crystal & symmetry & case & method & atomic volume [Å^3/atom] & lab value \\
\hline
B$_6$Nb$_2$W & P6/mmm & - & DFT-r2SCAN & 9.1 & - \\
MoReTe2 & Pm & - & r²SCAN+rVV10 & 26.8 & - \\
AlB2-type VB2 & P6/mmm & at 10 GPa & DFT (LDA) & 7.3 & VB2 (P6/mmm) at ambient pressure: volume = 7.93 Å³/atom (295 K, diffraction) \\
zinc-blende Si$_{0.5}$Ge$_{0.5}$ & - & -1% biaxial strain in the (001) plane & DFT-PBE & 21.8 & - \\
Bi$_2$Cu$_3$ & P$\bar{3}$m1 & - & DFT-PBEsol & 19.7 & - \\
fcc scandium & - & - & DFT-PBEsol & 23.6 & volume = 23.41 Å³/atom (diffraction) \\
Ca$_2$F$_2$MnSb$_2$Zn & R3m & - & DFT-r2SCAN & 21.5 & - \\
ordered Sn$_{0.25}$Si$_{0.75}$ & P$\bar{4}$m2 & - & DFT-PBE & 23.9 & - \\
InPo$_2$Tl & I4/mcm & - & r²SCAN+rVV10 & 34.5 & - \\
rock-salt sodium chloride & - & - & DFT-PBE & 23.2 & volume = 22.43 Å³/atom (298 K, diffraction) \\
Li2IrGa & F-43m & - & LAK & 13.5 & Li2IrGa (Fm-3m): volume = 13.77 Å³/atom (diffraction) \\
layered lithium chromium oxide & - & - & r²SCANh & 8.6 & volume = 8.76 Å³/atom (diffraction) \\
tin tungstate & I4$_1$md & - & DFT-PBE & 13.8 & SnWO4 (Pnna): volume = 13.65 Å³/atom (diffraction) \\
AlMg$_2$Zn$_3$ & P6$_3$/mmc & - & DFT-r2SCAN & 16.6 & - \\
GdZnIn & P63mc & - & DFT-r2SCAN & 23.1 & - \\
PbRh & P6$_3$/mmc & - & DFT-r2SCAN & 20.6 & PbRh (P6/mmm): volume = 20.61 Å³/atom (diffraction) \\
SrZnSb2 & P4/nmm & - & DFT-r2SCAN & 28.0 & SrZnSb2 (Pnma): volume = 28.08 Å³/atom (diffraction) \\
CaFe$_2$P$_2$ & I4/mmm & - & DFT-PBE & 14.6 & volume = 14.84 Å³/atom (diffraction) \\
monoclinic CsCdSbSe3 & P21/c, No. 14 & - & r²SCAN+rVV10 & 32.8 & - \\
CaI$_8$Pb$_3$ & R$\bar{3}$m & - & r²SCAN+rVV10 & 41.9 & - \\
B11 AgTi & - & +1.5% biaxial strain in the (001) plane & DFT-r2SCAN & 17.4 & unstrained AgTi (P4/mmm): volume = 17.17 Å³/atom (diffraction) \\
AuCu$_2$In & P$\bar{3}$m1 & - & PET-OMAD-S (machine-learned potential) & 15.7 & - \\
Ru2Si & I4/mmm & - & DFT-r2SCAN & 12.8 & - \\
Au$_6$CsCu$_4$ & P$\bar{3}$1m & - & DFT-PBE & 22.4 & - \\
S$_2$SrTl$_2$Xe & R$\bar{3}$m & - & rev-vdW-DF2 & 35.5 & - \\
IrLi$_2$Pt & P$\bar{6}$m2 & - & DFT-r2SCAN & 13.4 & - \\
BrH$_2$Na$_3$O$_2$ & P2$_1$/m & - & DFT-PBE & 20.2 & - \\
Cs$_4$MoO$_{12}$Re$_2$ & I$\bar{4}$2d & - & DFT-r2SCAN & 24.1 & - \\
zirconium nitride chloride & P4/nmm & - & r²SCAN+D4 & 17.2 & ZrNCl (R-3m): volume = 17.29 Å³/atom (diffraction) \\
Cs$_4$K$_2$O$_6$ & Immm & - & DFT-r2SCAN & 23.7 & - \\
NbO$_4$V & P$\bar{4}$m2 & - & DFT-PBEsol & 9.8 & - \\
CsO$_{12}$SeTeV$_3$ & P6$_3$ & - & DFT-r2SCAN & 14.5 & - \\